Si₁₋ₓGeₓ (x = 0.71875)/Si₁₋ₓGeₓ (x = 0.03125) heterostructure grown on Si₀.₇₅Ge₀.₂₅(001) | HSE06 with spin–orbit coupling | electron barrier from the first layer into the second: -0.396 eV | hole barrier from the first layer into the second: 0.616 eV | computed first layer's gap: 0.750 eV | computed second layer's gap: 0.970 eV
C12H7Br2N in P21 | r²SCAN+rVV10 shifted to the HSE06 gap | refractive index at long wavelengths: 1.95 | electronic permittivity: 3.82 | refractive index at 589 nm: 2.04 | birefringence at long wavelengths: 0.545 | birefringence at 589 nm: 0.652 | Abbe number: 14
mercurous fluoride in I4/mmm | r²SCAN+rVV10 | shear modulus: 17.3 GPa | Young's modulus: 47.2 GPa | Poisson ratio: 0.36 | density: 10.3 g/cm³ | hydrostatic bulk modulus: 43.5 GPa | universal anisotropy index: 3.2; vs observed: density 8.73 g/cm³
YSi (111)/Sr₃V₂O₈ (011̄5) interface | r²SCAN+rVV10 (remark: this method failed a lab check: work of separation) | work of separation: 1.22 J/m²
ZnMnScS₄(101) surface in Imma, terminated by a half layer of S, with Zn beneath and, on the other side, terminated by a half layer of S, with Mn₂Sc beneath | r2SCAN | mean surface energy: 0.81 J/m² | mean tensile surface stress averaged over directions: 0.9 N/m
FeGeSi30 in P1 | r2SCAN | energy above hull: 107 meV/atom | cohesive energy: 4.56 eV/atom | density: 2.51 g/cm³
BaPtIn2 in Cmcm | r2SCAN | colour CIELAB (L*): 77 | colour CIELAB (a*): 2 | colour CIELAB (b*): 2 | colour CIELAB (C*): 3
TiAl–Ga₂AsP (001) interface | r2SCAN | interface energy: 0.44 J/m²
manganese(II) phosphate in P2₁/c | r²SCAN+U | energy of formation: -2.43 eV/atom; vs observed: Mn3(PO4)2 (phase not stated): formation enthalpy -3116.7 kJ/mol, or -2.4848 eV/atom (298 K)
C₁₃H₁₃Br₃O₃ in P1̄ | r²SCAN+rVV10 | mean electron mass: 8.40 m_e
K₃Dy₂ErO₆ in C2/m | r2SCAN | mean electron mass: 0.67 m_e
Ba₂PtZn₃ in Fmmm | r2SCAN | mean Bader basin volume (Ba): 28.4 Å³ | mean Bader basin volume (Pt): 32.8 Å³ | mean Bader basin volume (Zn): 24.2 Å³
LaPtSiN in P4/nmm | r2SCAN | states at the Fermi level: 0.37 per eV per atom
Ba3B2 in I4/mmm | r2SCAN | energy of formation: -0.08 eV/atom
BaMgS2O8 in R-3, Se substituting for S, 1 in 8 | DSH | computed widest gap near the Fermi level: 9.819 eV | computed gap between filled and empty levels: 9.819 eV
K₂BiRuO₆ in Fm3̄m | PBEsol+SOC | net moment: 0.10 μB/atom
Gd3Co2Ge4 in C2/m, (010) surface, ending in Gd3Co2Ge4 over Gd3Co2Ge4 | r2SCAN | surface energy: 1.45 J/m2
cotunnite (lead chloride) in Pnma, at 8 GPa | PBEsol | volume: 21.7 Å³/atom; vs observed: PbCl2 (Pnma) at ambient pressure: volume 25.91 Å³/atom (diffraction)
dichromium nitride in P3̄1m | r2SCAN | highest phonon frequency: 625 cm-1 | mean phonon frequency: 341 cm-1 | Debye temperature of the mean phonon frequency: 654 K | widest phonon gap: 83 cm-1 | zero point energy: 63.4 meV/atom | isochoric specific heat at 298 K: 0.498 J/(g K)
Ta₂S₃ in P6₃22 | r2SCAN | mean on site force constant (Ta): 302 N/m | mean on site force constant (S): 206 N/m
Al₃BAs₃Sb in Amm2, -2% uniaxial strain along [001] | PBEsol | computed smallest direct gap: 0.689 eV
GaAl₄Sb₅ in Imm2, Sb vacancy, site 2b at 0 0.5 0.75, in the growth that favours it most | r²SCAN+rVV10 with HSE06 band edges (remark: further charges may be stable) | formation energy with Fermi level at valence band top (charge -3): 5.54 eV
BiIn₃Se₆(010) surface in P2₁/m, 4.1 Å film | LDA | computed smallest direct gap: 1.300 eV
Rh₂P (111)/NiSi₂ (111) interface | r²SCAN+rVV10 | work of separation: 3.15 J/m² | shortest distance across: 2.54 Å | contact potential: 0.01 eV